Calculated properties

Calculations on CdHgZn6Te8 [Cm, #8] with HSE yield a theoretical energy band gap of 1.52 eV.
With HSE, we obtain for BaCu3Te3 [P63/m, #176] a theoretical energy band gap of 0.00 eV.
Calculations on BaAsO2Cl [Cmcm, #63] with HSE yield a theoretical energy band gap of 4.20 eV.
Calculations on ErCoSi [P4/nmm, #129] with GGA-PBEsol yield a theoretical energy band gap of 0.00 eV.
Calculations on MnPd8Al2 [Immm] with r²SCAN yield a theoretical energy band gap of 0.00 eV.
Calculations on MgTiIrAl [F-43m, #216] with QSGW yield a theoretical energy band gap of 1.55 eV.
Calculations on K2Cu2GeBr6 [C2/m, #12] with r²SCAN+rVV10 yield a theoretical energy band gap of 1.59 eV.
Calculations on C14H12O8S4 [P-1, #2] (at 3 GPa) with HSE06+D3(BJ) yield a theoretical energy band gap of 1.47 eV.
Calculations on Tl3Mg2Nb3O14 [R-3m, #166] with HSE yield a theoretical energy band gap of 1.93 eV.
With r²SCAN, we obtain for strontium yttrium niobate [C2/m, #12] a theoretical energy band gap of 3.81 eV. Measurements on Sr2YNbO6 (P21/c) find a band gap of 3.9 eV (powder, diffuse reflectance).
With B3LYP, we obtain for TiO2 [C2/m] a theoretical energy band gap of 4.51 eV. Experiment gives TiO2 (TiO2(B)) a band gap of 3.0 eV (n-type).
Calculations on LaY5Sb6 [C2/m] (+4.5% shear strain between [100] and [010]) with HSE yield a theoretical energy band gap of 0.00 eV.
Calculations on zavaritskite (bismuth oxyfluoride) [P4/nmm, #129] with HSE yield a theoretical energy band gap of 4.51 eV. As measured, BiOF (P4/nmm) has a band gap of 3.6 eV (approximate value).
Calculations on TlPbMnCl6 [P1, #1] with HSE yield a theoretical energy band gap of 1.73 eV.
With HSE, we obtain for BeGeP2 [Pna21, #33] a theoretical energy band gap of 1.46 eV.
Calculations on TiTa2Be9 [R-3m, #166] with r²SCAN yield a theoretical energy band gap of 0.00 eV.
With r²SCAN, we obtain for ZrTi3Sb2P2 [P3m1, #156] a theoretical energy band gap of 0.00 eV.
Calculations on Ba4SiP4 [P-43n] with HSE yield a theoretical energy band gap of 1.75 eV.
Calculations on Mg4AuZn3 [R-3m, #166] with HSE03 yield a theoretical energy band gap of 0.00 eV.
With r²SCANh, we obtain for ZnGaPS [R3m, #160] a theoretical energy band gap of 2.63 eV.
Calculations on VCoIrGa [F-43m, #216] with r²SCAN yield a theoretical energy band gap of 0.00 eV.
Calculations on La2Bi2OS4F [P-4m2, #115] with r²SCAN yield a theoretical energy band gap of 0.00 eV.
Calculations on CuTcO4 [P3121, #152] with r²SCAN+U+rVV10 yield a theoretical energy band gap of 1.55 eV.
Calculations on aluminum niobate [Cmcm, #63] with QSGW yield a theoretical energy band gap of 6.93 eV.